DFT results

hexagonal Sc3Ru3CP2 [P-62m]; r2SCAN meta-GGA; net magnetic moment: 0.00 μB per atom
monoclinic C10H4Br4N2 [Cc]; r²SCAN+rVV10; nearest neighbours (C–H): 1.08 Å; nearest neighbours (C–N): 1.32 Å; nearest neighbours (C–C): 1.38 Å; nearest neighbours (C–Br): 1.90 Å
Sr(N3)2 [Fddd]; r2SCAN meta-GGA; energy above hull: 60 meV/atom; cohesive energy: 4.59 eV/atom; density: 2.73 g/cm³ [observed: density = 2.73 g/cm³]
tetragonal Li2MgZnBi2 [P-4m2], in the unit cell of Li2MgZnSb2; DFT-LDA (remark: without LO-TO splitting); highest zone-center phonon frequency: 369 cm⁻¹
Sr2SiO4 [Fddd]; r2SCAN meta-GGA; highest phonon frequency: 969 cm-1; highest longitudinal phonon frequency at gamma: 969 cm-1; mean phonon frequency: 377 cm-1; Debye temperature of the mean phonon frequency: 723 K; widest phonon gap: 255 cm-1; zero point energy: 70.1 meV/atom
Y3PdO6 [R-3]; r2SCAN meta-GGA; volume: 14.2 Å³ per atom
hexagonal Ta4SnC2As [P-6m2]; HSE06 hybrid DFT; formation energy: -0.59 eV per atom
tetragonal CaCo2SiSb [I4mm], +1.2% (001) biaxial strain; PBEsol+DMFT; largest lasting moment of a d shell in the paramagnet: 0.218 μB; largest instantaneous moment of a d shell: 1.376 μB; mass enhancement of the quasiparticles: 1.412
CoCu2Al8 [C2/m]; r2SCAN meta-GGA; states at the Fermi level per eV per atom of its element (Co 3d): 0.31; states at the Fermi level per eV per atom of its element (Cu 3d): 0.068; states at the Fermi level per eV per atom of its element (Al 3p): 0.17
tetragonal barium chromate(VI) (BaCrO4) [I41/a]; HSE06 hybrid DFT; calculated least direct gap: 4.13 eV; calculated band gap with spin-orbit coupling: 4.07 eV [observed: BaCrO4 (Pnma): band gap = 2.63 eV (powder, UV-visible diffuse reflectance)]
trigonal GaGeSe [P3m1]; HSE06 with spin-orbit coupling; excess of the least direct gap over the band gap by HSE06 with spin-orbit coupling: 0.00 eV; narrowing of HSE06's band gap by spin-orbit coupling: 0.10 eV
trigonal Mo2Re2S3Te5 [P3m1]; DFT (PBEsol); net magnetic moment: 0.02 μB per atom
monoclinic Zr2GeSiO8 [C2/m]; BEEF-vdW; volume: 11.0 Å³ per atom
tetragonal vanadium(IV) oxide (VO2) [P42nm], u: 6.1, double counting: following, bands: r2scan, kelvin: 600; r²SCAN+DMFT at 600 K with U = 6.1 eV (remark: with mostly assumed scattering); paramagnet's electronic thermal conductivity at 600 K by DMFT: 7.4 W/(m K)
orthorhombic Ti3MnB4 [Pmmm]; r2SCAN meta-GGA; mean Bader basin volume (Ti): 8.7 Å³; mean Bader basin volume (Mn): 15.1 Å³; mean Bader basin volume (B): 9.2 Å³
Al2O3–crystalline Au3Cu interface, with 7 interfacial O atoms per nm²; r2SCAN meta-GGA (remark: a learned potential made the glass; this method failed its lab check); effective work function: 6.738 eV
monoclinic Cd2ZnTe3 [Cc], Te-on-Cd antisite, Wyckoff site 4a, x = 0.0, y = 0.25, z = 0.5; r²SCAN+rVV10 with HSE06 band edges; zero phonon line (electron capture at charge +1): 1.27 eV; relaxation energy (electron capture at charge +1): 0.41 eV; mean phonon energy (electron capture at charge +1): 14 meV; lower bound on the Huang Rhys factor (electron capture at charge +1): 28.6; classical barrier to nonradiative capture (electron capture at charge +1): 0.46 eV; emission peak if radiative (electron capture at charge +1): 0.87 eV
monoclinic Ag5Bi2F12 [C2/m]; r2SCAN meta-GGA (remark: has imaginary modes; without LO-TO splitting); highest zone-center phonon frequency: 423 cm⁻¹
Cm2Ti2O5S2 [I4/mmm]; r2SCAN meta-GGA; electron density of states mass: 2.1 m_e; effective density of conduction states at 300 K: 7.8e+19 per cm³; distance to the next conduction band of its spin: 0.02 eV; hole mass: 0.87 m_e; hole density of states mass: 2.5 m_e; effective density of valence states at 300 K: 1e+20 per cm³
monoclinic K3SnAs3 [Cm]; r²SCAN+rVV10; sunlight absorbed by an opaque piece: 74 %; daylight through a 10 nm film: 57 %; width of hyperbolic range: 0.00 eV; mean interband ε2 from 800 to 2500 nm: 1.8
cubic Y4Ru7Ge6 [Im-3m]; r2SCAN meta-GGA; permittivity at 633 nm (ε1): 3.1; permittivity at 633 nm (ε2): 27
trigonal Ge3S3SeTe2 [P31m], in the unit cell of Hf3S3SeTe2; vdW-DF3-opt1; density of states within about 0.2 eV of the Fermi level: 0.630 states/eV per atom
CsRbTe2 [Pmc21]; WC (remark: doubtful: it includes the strain energy of another functional's geometry); energy of mixing from CsTe and RbTe in the Pbam structure: 5.678 meV/atom
monoclinic CaOsBr6 [C2/m]; r²SCAN+rVV10; distance to the next valence band of its spin: 0.41 eV
hexagonal Zr2Nb3Ru [P63/mmc]; r2SCAN meta-GGA; elastic constant (C11): 241 GPa; elastic constant (C12): 112 GPa; elastic constant (C13): 128 GPa; elastic constant (C33): 262 GPa; elastic constant (C44): 48.4 GPa
Mg2HgZn2Te5 [R3m]; DFT (PBEsol); volume: 31.4 Å³ per atom
NbPtGa2 [P4/mmm]; r2SCAN meta-GGA; interband ε2 (0.5 eV): 26; interband ε2 (0.75 eV): 20; interband ε2 (1 eV): 22; interband ε2 (1.25 eV): 22; interband ε2 (1.5 eV): 22; interband ε2 (2 eV): 18
tetragonal CeAu4ZnGa [P4/nmm]; DFT (PBEsol); density: 13.76 g/cm³; mean distance to the nearest neighbour: 2.761 Å; lattice constant a: 6.944 Å; lattice constant c: 5.322 Å
triclinic C7H8AuBrN2 [P-1]; r²SCAN+rVV10; electron mass (at 8° from b): 0.75 m_e; electron mass (at 9° from the normal to the bc plane): 1.5 m_e; electron mass (at 13° from c): 3.9 m_e
hexagonal ScAgGa [P63/mmc]; r2SCAN meta-GGA; field gradient Vzz (Ga): 10.9 ×10²¹ V/m²; field gradient's asymmetry (Ga): 0.00; quadrupole coupling size (Ga): 45.3 MHz; highest NQR line (Ga): 22.6 MHz
VTe2/ML ZrSe3 junction; r²SCAN+rVV10; unrelaxed work of separation: 0.286 J/m²; spacing: 3.628 Å; work function of the contact: 4.817 eV; change of vacuum level on adding the sheet: 0.110 eV
Cl as an interstitial at the interface of C54-TiSi2(010) on Si(001), 1.35×10¹⁴ per cm²; HSE06 hybrid DFT (remark: another sort of site lies lower; this method puts another site lower; a lone dopant may differ; an idealized interface; the same calculation in r2SCAN failed its lab check); electron barrier: 0.31 eV; hole barrier: 0.84 eV